Computed values

1. Ca$_2$RhIr$_3$P$_4$ (P$\bar{4}$m2): HSE06 computed band gap E$_g$ 0.00 eV
2. TiNiPd2 (P4/mmm): r2SCAN computed band gap E$_g$ 0.00 eV
3. Ba$_6$SiGeO$_2$ (I$\bar{4}$2m), uniaxially strained by +3% along [110]: HSE06 computed band gap E$_g$ 0.29 eV
4. K2InAlSn4 (Cc): HSE06 computed band gap E$_g$ 0.95 eV
5. chalcopyrite CuBTe$_2$: HSE06 computed band gap E$_g$ 1.81 eV
6. CsNO3 (Pmmn): LDA computed band gap E$_g$ 3.06 eV
7. Cs$_2$MgBeAs$_2$ (Ibam): HSE06 computed band gap E$_g$ 1.52 eV
8. Y$_2$NiB$_3$ (Pmmm): r2SCAN computed band gap E$_g$ 0.00 eV
9. GeSb$_2$Se$_2$Te$_2$ (R$\bar{3}$m), under an applied pressure of 1 GPa: PBEsol computed band gap E$_g$ 0.00 eV
10. SrLaTiN$_3$ (P4/nmm): HSE06 computed band gap E$_g$ 1.44 eV
11. Cu$_2$CrBr$_6$ (R3): rev-vdW-DF2 computed band gap E$_g$ 0.00 eV
12. CsSrBiBr6 (P312): r²SCAN+rVV10 computed band gap E$_g$ 3.86 eV
13. paraguanajuatite (Bi$_2$Se$_3$): HSEsol computed band gap E$_g$ 0.74 eV; vs lab value: band gap = 0.2 eV (trigonal layered, optical measurement)
14. Bi$_2$Si$_2$O$_7$ (C2/m): HSE06 computed band gap E$_g$ 3.48 eV
15. Ba$_2$MnSbO$_6$ (I4/mmm): HSE06 computed band gap E$_g$ 1.69 eV
16. CsKZn$_2$Cl$_6$ (C2/c): HSE06 computed band gap E$_g$ 5.80 eV
17. La$_2$Ir$_2$Sn (Immm): HSE06 computed band gap E$_g$ 0.00 eV
18. La$_3$Pt$_2$CuIn$_3$ (P$\bar{6}$2m): HSE12s computed band gap E$_g$ 0.00 eV
19. Ga$_2$GeI$_8$ (C2/m): r²SCAN+rVV10 computed band gap E$_g$ 2.22 eV
20. SrCu$_2$GeSe$_4$ (I222): HSE06 computed band gap E$_g$ 0.60 eV
21. CsLi2TeCl (I4mm): r²SCAN0 computed band gap E$_g$ 4.43 eV
22. AgAlGe$_2$O$_6$ (C2/c): HSE06 computed band gap E$_g$ 3.24 eV
23. NaScS$_2$O$_8$ (P$\bar{3}$m1): PBE0-1/3+SOC computed band gap E$_g$ 7.76 eV
24. Gd$_2$RuGa$_4$Sn$_2$ (I4/mmm): r2SCAN computed band gap E$_g$ 0.00 eV
25. Sn2SeTe (P21/m), on the lattice of Ge2SeTe: rev-vdW-DF2 computed band gap E$_g$ 0.00 eV
26. Pb$_2$Cd$_3$SnS$_6$ (P3m1): M06-SX computed band gap E$_g$ 1.01 eV
27. Gd4Cr4O11 (P1): r²SCAN+U computed band gap E$_g$ 1.91 eV
28. Y$_4$GeN$_3$ (P6$_3$/mmc): HSE06 computed band gap E$_g$ 0.00 eV
29. Pd8SbP2 (C2/m), -0.75% biaxial strain in the (100) plane: HSE06 computed band gap E$_g$ 0.00 eV
30. BaGe3O7 (P21): HSE06 computed band gap E$_g$ 5.05 eV
31. Li3Pa2USe6 (#12): HSE06 computed band gap E$_g$ 0.33 eV
32. TbPuPBr2 (P3m1): r²SCAN+rVV10 (remark: 4f levels left out) computed band gap E$_g$ 0.00 eV